{"compound": "FeSi", "space_group": "Pm-3m", "system": "+2% biaxial strain in the (001) plane", "method": "HISS", "remark": "without LO-TO splitting", "top zone-centre optical mode [1/cm]": 315, "measured": "unstrained FeSi (cubic B20, P213): highest zone-centre phonon = 436 cm⁻¹ (Raman scattering)"}
{"compound": "TiNb2Ru", "space_group": "F-43m", "system": "at 9 GPa", "method": "r2SCAN meta-GGA", "remark": "without LO-TO splitting", "top zone-centre optical mode [1/cm]": 280}
{"compound": "MoRu2Ni2", "space_group": "I4mm", "method": "HSE06 hybrid DFT", "remark": "without LO-TO splitting", "top zone-centre optical mode [1/cm]": 251}
{"compound": "LaInSi2", "space_group": "P-3m1", "system": "-1.5% biaxial strain in the (11-20) plane", "method": "PET-OMAD-S (machine-learned potential)", "remark": "without LO-TO splitting", "top zone-centre optical mode [1/cm]": 309}
{"compound": "magnesium sulfide", "space_group": "R3m", "system": "on the lattice of MgSe", "method": "DFT (PBEsol)", "remark": "without LO-TO splitting", "top zone-centre optical mode [1/cm]": 314, "measured": "unstrained MgS (Fm-3m): highest zone-centre phonon = 240 cm⁻¹ (infrared spectroscopy)"}
{"compound": "Ag2Rh5", "space_group": "I4/mmm", "system": "+2% uniaxial strain along [001]", "method": "PET-OMat-S (machine-learned potential)", "remark": "without LO-TO splitting", "top zone-centre optical mode [1/cm]": 216}
{"compound": "bismuth oxyselenide", "space_group": "I4/mmm", "system": "+2.4% shear strain between [100] and [001]", "method": "DFT (PBEsol)", "remark": "without LO-TO splitting", "top zone-centre optical mode [1/cm]": 434}
{"compound": "Mn2Rh3P", "space_group": "P-3m1", "method": "PET-OMat-S (machine-learned potential)", "remark": "without LO-TO splitting", "top zone-centre optical mode [1/cm]": 251}
{"compound": "HfHgS2", "space_group": "R-3m", "method": "PET-OMAD-S (machine-learned potential)", "remark": "without LO-TO splitting", "top zone-centre optical mode [1/cm]": 321}
{"compound": "NiAgIn", "space_group": "F-43m", "method": "HSE06 hybrid DFT", "remark": "without LO-TO splitting", "top zone-centre optical mode [1/cm]": 193}
{"compound": "Li5H4F", "space_group": "R-3m", "method": "HSE06 hybrid DFT", "remark": "without LO-TO splitting", "top zone-centre optical mode [1/cm]": 1148}
{"compound": "VTi2SiC4", "space_group": "P3m1", "system": "-0.5% uniaxial strain along [11-20]", "method": "DFT (PBEsol)", "remark": "without LO-TO splitting", "top zone-centre optical mode [1/cm]": 777}
{"compound": "Ni2AlO2(BO3)", "space_group": "Pbam", "method": "r2SCAN+U", "remark": "without LO-TO splitting", "top zone-centre optical mode [1/cm]": 1394}
{"compound": "GaSbNAs", "space_group": "Pmn21", "method": "r2SCAN meta-GGA", "remark": "without LO-TO splitting", "top zone-centre optical mode [1/cm]": 550}
{"compound": "Mg2CdZnS4", "space_group": "P-4m2", "method": "DFT (PBEsol)", "remark": "without LO-TO splitting", "top zone-centre optical mode [1/cm]": 400}
{"compound": "HfSiOTe3", "space_group": "Cmmm", "method": "r2SCAN meta-GGA", "remark": "without LO-TO splitting", "top zone-centre optical mode [1/cm]": 791}
{"compound": "chalcopyrite CuGaS2", "space_group": "I-42d", "method": "PET-OMat-S (machine-learned potential)", "remark": "without LO-TO splitting", "top zone-centre optical mode [1/cm]": 342, "measured": "highest zone-centre phonon = 372 cm⁻¹ (chalcopyrite, Raman spectroscopy)"}
{"compound": "brookite titanium dioxide", "space_group": "Pbca", "method": "r2SCAN meta-GGA", "remark": "without LO-TO splitting", "top zone-centre optical mode [1/cm]": 860, "measured": "TiO2 (rutile, P42/mnm): highest zone-centre phonon = 826 cm⁻¹ (Raman-active B2g mode)"}
{"compound": "BeZnI3Br", "space_group": "P1", "method": "MACE-MPA-0+D3(BJ) (machine-learned potential)", "remark": "without LO-TO splitting", "top zone-centre optical mode [1/cm]": 458}
{"compound": "Rb2Hg3Se4", "space_group": "Ibam", "method": "r2SCAN+rVV10", "remark": "without LO-TO splitting", "top zone-centre optical mode [1/cm]": 242}
{"compound": "Tm2CdS4", "space_group": "Fd-3m", "method": "r2SCAN meta-GGA", "remark": "without LO-TO splitting", "top zone-centre optical mode [1/cm]": 346}
{"compound": "Cs4BeP2", "space_group": "R-3m", "method": "BEEF-vdW", "remark": "without LO-TO splitting", "top zone-centre optical mode [1/cm]": 823}
{"compound": "SnGe3S4", "space_group": "Pmmm", "method": "DFT (PBEsol)", "remark": "without LO-TO splitting", "top zone-centre optical mode [1/cm]": 240}
{"compound": "La2Pt2Ag", "space_group": "Cmmm", "method": "MACE-MPA-0 (machine-learned potential)", "remark": "without LO-TO splitting", "top zone-centre optical mode [1/cm]": 138}
{"compound": "Zr3Ga5", "space_group": "Pmmm", "method": "HSE12", "remark": "without LO-TO splitting", "top zone-centre optical mode [1/cm]": 252}
{"compound": "Nb2PtAl3", "space_group": "Cmmm", "system": "+2% biaxial strain in the (001) plane", "method": "PET-OMAD-S (machine-learned potential)", "remark": "without LO-TO splitting", "top zone-centre optical mode [1/cm]": 343}
{"compound": "RbCaAuS2", "space_group": "Cmme", "method": "DFT (PBEsol)", "remark": "without LO-TO splitting", "top zone-centre optical mode [1/cm]": 351}
{"compound": "Ga4Te3Se3", "space_group": "P1", "system": "at 8 GPa", "method": "DFT (PBEsol)", "remark": "without LO-TO splitting", "top zone-centre optical mode [1/cm]": 288}
{"compound": "In2AlNAs2", "space_group": "Cm", "method": "r2SCAN meta-GGA", "remark": "without LO-TO splitting", "top zone-centre optical mode [1/cm]": 677}
{"compound": "ZrPdAuPb", "space_group": "F-43m", "method": "PET-OMat-S (machine-learned potential)", "remark": "without LO-TO splitting", "top zone-centre optical mode [1/cm]": 112}
{"compound": "RbZnSbCl6", "space_group": "P312", "method": "DFT (PBEsol)", "remark": "without LO-TO splitting", "top zone-centre optical mode [1/cm]": 254}
{"compound": "In3Ga2AsSb4", "space_group": "Imm2", "method": "r2SCAN meta-GGA", "remark": "without LO-TO splitting", "top zone-centre optical mode [1/cm]": 217}